Task: estimate the r²SCAN result for CdTiO3 (R3c) (gap: HSE06, wavelength: 589, thickness: 500).
Answer: calculated Kane parameter E$_{p}$ for the transition across the lowest direct bandgap 0.30 eV

Q: What does r²SCAN give for Pd2Au7P (P-6m2)?
A: The shear modulus is 20 GPa and the E-modulus is 58 GPa.

Q: What does GGA-PBE give for hexagonal Ce-Ni-Pt compound CeNi$_{2}$Pt$_{3}$ (P6/mmm)?
A: The volumetric mass density is 13.88 g cm⁻³, the energy above the convex hull of competing phases is 5 meV atom⁻¹, the cohesive energy per atom is 5.72 eV/atom and the electronic DOS g(E$_{F}$) is 1.44 per eV per atom.

Measurements on BaSn3 (P63/mmc) find a volume of 30.93 Å³/atom (120 K, diffraction).
Q: What does GGA-PBE give for BaSn3 (Pm-3m)?
A: The volume is 31.0 A^3/atom.

Q: What does vdW-DF-C09 give for trigonal Pt-Al compound Pt$_{2}$Al$_{3}$ (P$\bar{3}$m1) (-3% biaxial strain in the (0001) plane)?
A: The volume is 15.7 A^3/atom.

Q: What does r²SCAN give for orthorhombic Pu-Mg-Ni compound Pu$_{3}$Mg$_{4}$Ni$_{4}$ (Immm) (remark: the magnetic order is undecided)?
A: The maximum magnetic moment on an individual atom is 4.67 Bohr magnetons, the μ$_{0M}$ is 0.00 T, the magnitude of the spin polarization at the Fermi level is 0.0 % and the energy gain of the FM state over the most stable alternative spin configuration is -1 meV per magnetic atom.

Q: What does Stillinger-Weber (force field) give for tetragonal Zn$_{2}$HgSeTe$_{2}$ (I$\bar{4}$m2) (remark: without LO-TO splitting)?
A: The highest optical phonon frequency at Γ is 304 1/cm.

Q: What does PET-MAD-S 1.6+D3(BJ) (machine-learned potential) give for a freestanding sheet of trigonal In$_{2}$SeS (P3m1) (3 layers)?
A: The energy of cleavage is 0.30 J/m^2.

Q: What does r2SCAN+rVV10 give for CsMn2Cl6 (P-1)?
A: The E$_{f}$ is -1.73 eV/atom.

Task: estimate the PBE+D3(BJ) result for a freestanding sheet of monoclinic Sn$_{3}$S$_{2}$Se$_{4}$ (Cm) (2 layers).
Answer: energy of cleavage 0.36 J/m^2

Task: estimate the r²SCAN result for KNbWO6 (Cc) (remark: without LO-TO splitting).
Answer: highest optical phonon frequency at Γ 971 1/cm

Task: estimate the HSE result for orthorhombic antimony oxysulfide (Pnma).
Answer: calculated band gap E$_{g}$ 2.15 eV